{"compound": "Ba6RhPd", "space_group": "C2/m", "method": "r²SCAN+rVV10", "exfoliation energy [meV/Å^2]": 37.9, "E_exf [meV atom⁻¹]": 269, "N(EF) of the monolayer [per eV per atom]": 0.69, "work function W of the 2D sheet [eV]": 2.38, "monolayer thickness t (top to bottom atomic plane) [Å]": 4.18}
{"compound": "Nb4NiGe", "space_group": "P4/mcc", "method": "DFT (r2SCAN)", "Nb 4d PDOS at EF (states/eV/Nb atom)": 1.04, "Ni 3d PDOS at EF (states/eV/Ni atom)": 0.58, "Ge 4s PDOS at EF (states/eV/Ge atom)": 0.013, "Ge 4p PDOS at EF (states/eV/Ge atom)": 0.054}
{"compound": "FeB-type HfSi", "space_group": "Pnma", "method": "r²SCAN, harmonic", "r2SCAN wavenumber of the lowest Γ-point optical phonon (negative when imaginary) [cm-1]": 111, "maximum Γ-point phonon frequency ω_max (r²SCAN, no non-analytic term correction) [cm-1]": 409, "lowest wavenumber of the cell-doubling phonons calculated with r2SCAN (negative if imaginary) [cm-1]": 74, "r²SCAN minimum phonon frequency (negative if imaginary, otherwise set to 0) [cm-1]": 0, "highest frequency in the r²SCAN phonon dispersion [cm-1]": 419, "mean vibrational frequency from the r²SCAN functional [cm-1]": 237}
{"compound": "wurtzite GaN", "space_group": "P63mc", "system": "substitutional Zn on the Ga site next to substitutional Sn on the Ga site", "method": "hybrid DFT (HSE06)", "E_bind (energy cost of separating the pair) for Sn(Ga)• + Zn(Ga)′ ⇌ (Sn(Ga)-Zn(Ga))× [eV]": 0.49}
{"compound": "Cu2MgSiTeSe3", "space_group": "Cm", "system": "interstitial H", "method": "r²SCAN with HSE06 band edges", "E(1-/1+) - E_VBM [eV]": 0.63, "E_CBM - E(1-/1+) [eV]": 1.15}
{"compound": "Zn3ZrSb8O17", "space_group": "P1", "method": "r²SCAN+rVV10", "cell volume per atom [Å^3/atom]": 15.0}
{"compound": "Fe3CoGa", "space_group": "R-3m", "system": "(11-26) surface", "method": "DFT (r2SCAN)", "specific surface energy [J/m2]": 2.33}
{"compound": "Ta3N5", "space_group": "Cmcm", "system": "substitutional Co on the Ta site, Wyckoff position 4c at (0, 0.2, 0.25), chemical potentials set by the host's decomposition phases", "method": "r²SCAN with HSE06 band edges", "remark": "further charges may be stable", "defect formation energy at the valence band maximum (q = -4) [eV]": 11.12}
{"compound": "4Hb-TaSe2", "space_group": "P63/mmc", "system": "-1.2% biaxial strain in the (10-10) plane", "method": "r²SCAN+D3(BJ)", "electronic DOS in a window of about ±0.4 eV centered on the Fermi energy [states/eV per atom]": 0.525, "strain-induced change in total energy [meV atom⁻¹]": 2.396, "average in-plane stress (σxx + σyy)/2 (tensile > 0) [GPa]": -1.374}
{"compound": "Gd2Si", "space_group": "I4/mcm", "method": "DFT (r2SCAN)", "average formation energy E_f for a vacancy set [eV]": 1.99}
{"compound": "SrRh2S6", "space_group": "P-31m", "method": "r²SCAN-L", "electronic DOS in a window of about ±0.2 eV centered on the Fermi energy [states/eV per atom]": 0.439}
{"compound": "Mg3InN", "space_group": "Pm-3m", "method": "DFT (r2SCAN)", "In 5s PDOS at EF (states/eV/In atom)": 0.050, "In 5p PDOS at EF (states/eV/In atom)": 0.81, "N 2p PDOS at EF (states/eV/N atom)": 0.24}
{"compound": "Mg5Rh6P", "space_group": "Immm", "method": "DFT (r2SCAN)", "450 nm reflectance [%]": 50, "550 nm reflectance [%]": 54, "633 nm reflectance [%]": 58, "650 nm reflectance [%]": 59}
{"compound": "MgNb2C", "space_group": "P63/mmc", "method": "DFT (r2SCAN)", "Bader volume averaged over Mg sites [Å^3]": 7.8, "Bader volume averaged over Nb sites [Å^3]": 22.4, "Bader volume averaged over C sites [Å^3]": 11.4}
{"compound": "In2TaNbO8", "space_group": "P2", "method": "DFT (r2SCAN)", "a [Å]": 4.855, "lattice constant b [Å]": 5.807, "unit-cell parameter c [Å]": 5.170, "crystallographic density Dx [g cm⁻³]": 7.197, "average nearest-neighbour interatomic distance [Å]": 1.961, "β (conventional cell) [degrees]": 91.18}
{"compound": "a-O-Zr-Al (18.2 at.% Zr and 18.2 at.% Al, balance O)", "system": "interstitial Ag atom", "method": "hybrid DFT (HSE06)", "remark": "this method missed its lab check; a learned potential made the glass; only 3 of 6 sites gave a value", "SD of vertical charge transition level from E_VBM across defect sites (q: +1 → 0) [eV]": 0.08}
{"compound": "MnV2Te6", "space_group": "C2/m", "method": "r²SCAN+rVV10", "net magnetic moment μ [μB per atom]": 0.00}
{"compound": "CTe2", "space_group": "P42/mnm", "system": "at 2 gigapascals", "method": "DD-r²SCANH", "calculated energy band gap [eV]": 0.79}
{"compound": "zinc blende InP", "system": "Ga diffusing interstitially, q=+1", "method": "hybrid DFT (HSE06)", "barrier to long-range migration in 3D [eV]": 1.14}
{"compound": "Hg2SnSe4", "space_group": "I-4", "method": "r²SCAN+rVV10", "r.m.s. amplitude of thermal vibration of Hg along the c-axis at T = 298 K [Å]": 0.174, "u_rms,⊥c(Hg, 298 K) [Å]": 0.158, "r.m.s. amplitude of thermal vibration of Sn along the c-axis at T = 298 K [Å]": 0.117, "u_rms,⊥c(Sn, 298 K) [Å]": 0.113, "r.m.s. amplitude of thermal vibration of Se along the c-axis at T = 298 K [Å]": 0.125, "u_rms,⊥c(Se, 298 K) [Å]": 0.125}
{"compound": "GaAl3N2P2", "space_group": "P3m1", "method": "MACE-MPA-0 (machine-learned potential)", "elastic modulus C44 [GPa]": 39.38, "Hill-averaged Poisson ratio": 0.309, "empirical Vickers hardness estimate [GPa]": 6.533, "longitudinal wave velocity of the polycrystalline aggregate [km/s]": 6.982, "S-wave velocity of the polycrystalline material [km/s]": 3.671, "Debye temperature ΘD from the average sound velocity [K]": 489.6}
{"compound": "Ca2FeO3Br", "space_group": "P4/nmm", "method": "r²SCAN+U+rVV10", "formation enthalpy [eV atom⁻¹]": -2.55}
{"compound": "L21 Ru2FeSn", "expt.": "volume 14.91 Å³/atom (diffraction)", "method": "DFT (r2SCAN)", "cell volume per atom [Å^3/atom]": 14.8}
{"compound": "LiScSeS", "space_group": "R3m", "method": "r²SCAN shifted to the HSE06 gap", "calculated blueshift of the absorption onset from the bandgap [eV]": 1.05, "direct-transition absorption onset at α = 10 × 10⁴ cm⁻¹ [eV]": 3.27, "linear absorption coefficient (direct transitions, 589 nm) [per μm]": 0.00, "theoretical maximum power conversion efficiency of a 0.5 μm thick solar cell from direct absorption [%]": 1.9}
{"compound": "Na2MoO3(SeO3)", "space_group": "P213", "method": "DFT (r2SCAN)", "B/G": 1.89, "compressional wave velocity [km/s]": 4.70, "transverse wave speed cT [km/s]": 2.62, "mean sound velocity vm [km/s]": 2.91, "Debye temperature (ΘD) [K]": 356, "κL,min [W/m·K]": 0.93}
{"compound": "K2SnP2", "space_group": "Ibam", "method": "r²SCAN + SOC", "bandgap (r2SCAN, SOC included) [eV]": 1.64}
{"compound": "a-TeO2-WO3-Na2O-Nb2O5 (molar ratio 70:19:7:4)", "method": "r²SCAN+rVV10", "remark": "a learned potential made the glass; this method failed its lab check; its conductivities tend to be low", "κAF(600 K) [W/m·K]": 0.577}
{"compound": "SrNi2In2", "space_group": "I4/mmm", "method": "PET-OMat-S (machine-learned potential)", "Hill-averaged shear modulus GH [GPa]": 25.96, "Young's modulus E in the Hill approximation [GPa]": 68.93, "elastic modulus C11 [GPa]": 103.9, "elastic modulus C12 [GPa]": 38.99, "elastic modulus C13 [GPa]": 54.74, "elastic modulus C33 [GPa]": 96.30}
{"compound": "amorphous Zn65Sn35 oxide", "method": "r²SCAN+rVV10", "remark": "a learned potential made the glass", "mean Born effective charge (BEC) on oxygen atoms [e]": -2.07, "mean Born effective charge (BEC) on tin atoms [e]": 3.98, "mean Born effective charge (BEC) on zinc atoms [e]": 2.17}
{"compound": "Na2ZnPo2", "space_group": "Ibam", "method": "r²SCAN+rVV10", "Bader volume averaged over Na sites [Å^3]": 10.8, "Bader volume averaged over Zn sites [Å^3]": 17.4, "Bader volume averaged over Po sites [Å^3]": 56.0}
{"compound": "Ba2NbN3", "space_group": "C2/c", "method": "r²SCAN+rVV10", "net magnetic moment μ [μB per atom]": 0.00}
{"compound": "Li2ZrTeO6", "space_group": "R3", "expt.": "optical gap 4.06 eV (at an unstated temperature)", "method": "QSGW with the vertex", "Eg (QSGW with vertex corrections) [eV]": 6.31, "minimum direct band gap from QSGW with vertex corrections [eV]": 6.66}